Computed values

In experiments on UB2 (P6/mmm), the volume is 11.28 Å³/atom (diffraction).
Q: What does DFT (PBE) give for AlB2-type UB2?
A: The cell volume per atom is 11 Å^3/atom.

Q: What does DFT (PBEsol) give for CaSiBr6 (R-3) (remark: doubtful)?
A: The m_e* is 2.05 m₀.

Q: What does DFT (PBEsol) give for ZnRhHf2 (Fm-3m)?
A: The softest optical mode frequency at q = 0 (negative if unstable) is 83.71 cm^-1.

Q: What does r2SCAN meta-GGA give for CuCr5 (P4/mmm)?
A: The cell volume per atom is 11 Å^3/atom.

Task: estimate the HSE06 + spin-orbit coupling result for electrons in Heusler Ru2TiSn (Fm-3m).
Answer: Seebeck coefficient S at T = 300 K and doping concentration 1e+18 cm⁻³ -718 μV/K, Seebeck coefficient S at T = 300 K and doping concentration 1e+19 cm⁻³ -520 μV/K, Seebeck coefficient S at T = 300 K and doping concentration 1e+20 cm⁻³ -323 μV/K and Seebeck coefficient S at T = 300 K and doping concentration 1e+21 cm⁻³ -138 μV/K

Q: What does r2SCAN+rVV10 give for In0.4Ga0.33Zn0.27Ox glass (remark: a learned potential made the glass; this method failed its lab check; its conductivities tend to be low)?
A: The Allen-Feldman thermal conductivity at 100 K is 0.443 W/(m K), the Allen-Feldman thermal conductivity at 150 K is 0.574 W/(m K), the Allen-Feldman thermal conductivity at 200 K is 0.663 W/(m K), the Allen-Feldman thermal conductivity at 250 K is 0.723 W/(m K), the Allen-Feldman thermal conductivity at 400 K is 0.815 W/(m K) and the Allen-Feldman thermal conductivity at 500 K is 0.843 W/(m K).

Task: estimate the r2SCAN meta-GGA result for ordered Zr0.5Ti0.5Rh3 (P63/mmc).
Answer: reflectance trough wavelength 670 nm and reflectance at the local minimum of the reflection spectrum 57 %

Task: estimate the PBEsol+DMFT at 600 K with a fixed double counting, paramagnetic result for InNiDy4 (F-43m) (remark: 4f levels left out; 4f moments left out).
Answer: paramagnetic DMFT band gap 0.0 eV, mass enhancement m*/m from DFT+DMFT 1.03, Sommerfeld coefficient γ per formula unit from DMFT 14.2 mJ/(mol K²), largest instantaneous local magnetic moment along one axis from DMFT 1.02 μB and largest dynamically screened local magnetic moment along a single axis in the paramagnetic phase (DMFT) 0.02 μB